Simulation summary

| Compound | Space group | Case | Method | Remark | Result | measured |
|---|---|---|---|---|---|---|
| HfCoH3 | Cmcm | - | DFT (PBE) | - | mass per unit volume 10.30 g cm⁻³; E_compound − E_competing phases -88 meV/atom; crystal binding energy relative to isolated atoms 4.02 eV per atom; DOS at the Fermi level 0.34 per eV per atom | - |
| B20 FeGe | P213 | - | r2SCAN meta-GGA | - | maximum local moment m_max 2.26 Bohr magnetons; magnetization 0.00 T; magnitude of the spin polarisation P at the Fermi energy 0.0 %; energy by which FM order is favored over the best competing order -16 meV per magnetic atom | ordered moment 1 μB (for Fe), saturation moment per atom 0.5 μB (cubic B20) |
| Ag2ZrSe3 | C2/m | - | HSE06 hybrid DFT | - | calculated electronic band gap 1.04 eV | - |
| tetradymite-type Bi2Se2Te | - | 2D sheet, layer count 3 | PBE+D3(BJ) | - | energy of cleavage 0.43 J/m² | - |
| zinc-blende AlAs | F-43m | uniaxial strain ε = -2.4% along [110] | r2SCAN meta-GGA | - | mean atomic volume 22.6 Å³/atom | unstrained AlAs (F-43m): volume 22.67 Å³/atom (diffraction) |
| K2Ni2VS4 | P42/mcm | - | r2SCAN meta-GGA | the magnetic order is undecided | maximum local moment m_max 0.52 Bohr magnetons; magnetization 0.06 T; magnitude of the spin polarisation P at the Fermi energy 99 % | - |
| Hg4SeF2 | Fmm2 | - | HSE06 hybrid DFT | - | calculated direct band gap 1.77 eV | - |
| ScMgAu4 | P4/mmm | - | r2SCAN meta-GGA | - | calculated electronic band gap 0.00 eV | - |
| PtPb2 | Pa-3 | - | DFT (PBE) | - | mass per unit volume 12.56 g cm⁻³; E_compound − E_competing phases 52 meV/atom; crystal binding energy relative to isolated atoms 3.93 eV per atom; DOS at the Fermi level 0.49 per eV per atom | - |
| TaH | I-4m2 | - | PBEsol, harmonic | - | lowest zone-centre optic phonon wavenumber calculated with PBEsol (negative when imaginary) 1118 cm-1; GGA-PBEsol frequency of the top Gamma-point phonon excluding the LO shift 1384 cm-1; minimum phonon wavenumber over wave vectors that double the unit cell (DFT-PBEsol, negative when imaginary) 114 cm-1; most negative imaginary-mode wavenumber calculated with the PBEsol functional (0 if none) 0 cm-1; PBEsol highest phonon frequency ω_max 1448 cm-1; centroid of the PBEsol phonon density of states 723 cm-1 | - |
| Zn5SSe3Te | Imm2 | -0.8% biaxial strain in the (001) plane | DFT (PBE) | doubtful | εs 10.9 | - |
| LaNiBN | P4/nmm | - | r2SCAN meta-GGA | - | enthalpy of formation -1.04 eV per atom | - |
| TlLaS2 | R-3m | - | r2SCAN+rVV10 | without LO-TO splitting | top zone-centre optical mode 246 cm-1 | - |
| MgIrH | P4/mmm | - | a learned potential, on a structure that the potential relaxed and DFT didn't | - | volume after relaxation with a machine-learning interatomic potential instead of DFT 10.79 Å³/atom; formation energy from a machine-learning potential on its own relaxed structure without DFT relaxation -0.246 eV per atom; MLP-predicted formation energy with respect to competing phases for a structure relaxed by the MLP only, without DFT 98 meV/atom | - |
| La3Ni3SiP2 | Cmcm | - | DFT (PBE) | - | mass per unit volume 6.38 g cm⁻³; E_compound − E_competing phases 13 meV/atom; crystal binding energy relative to isolated atoms 5.31 eV per atom; DOS at the Fermi level 0.51 per eV per atom | - |
| SnS, doped with 10^18.5 cm⁻³ Tl, grown at 360 °C with anion share 1 | - | - | VASP (PBEsol with hybrid band edges) | an upper limit | decimal logarithm of the compensation charge density in cm⁻³ 12 | - |
| Hf2ReOs | Fm-3m | - | DFT (PBEsol) | - | mean atomic volume 16.9 Å³/atom | - |
| MgGeO2 | R-3m | - | DFT (PBEsol) | - | minimum optical phonon frequency ω_min at the Γ point (imaginary modes negative) -100.6 cm-1 | - |
| Co2SbTe | P-6m2 | - | r2SCAN meta-GGA | - | maximum local moment m_max 1.50 Bohr magnetons; magnetization 0.43 T; magnitude of the spin polarisation P at the Fermi energy 46 %; energy by which FM order is favored over the best competing order 37.7 meV per magnetic atom | - |
| BaNiIn2 | Cmcm | - | r2SCAN meta-GGA | - | mass per unit volume 6.82 g cm⁻³; E_compound − E_competing phases 93 meV/atom; crystal binding energy relative to isolated atoms 3.27 eV per atom; DOS at the Fermi level 0.53 per eV per atom | - |
| LaThB2C2 | P2/m | - | r2SCAN meta-GGA | - | mass per unit volume 7.18 g cm⁻³; crystal binding energy relative to isolated atoms 6.75 eV per atom; DOS at the Fermi level 0.385 per eV per atom | - |
| Rb2TaBr4F2 | C2/m | - | r2SCAN+rVV10 | - | mean atomic volume 28.6 Å³/atom | - |
| α-Zr | - | 4.5 GPa | EAM (force field) | without LO-TO splitting | top zone-centre optical mode 186 cm-1 | - |
| KNa2BN2 | I4/mmm | - | r2SCAN+rVV10 | - | mass per unit volume 2.29 g cm⁻³; crystal binding energy relative to isolated atoms 3.86 eV per atom | - |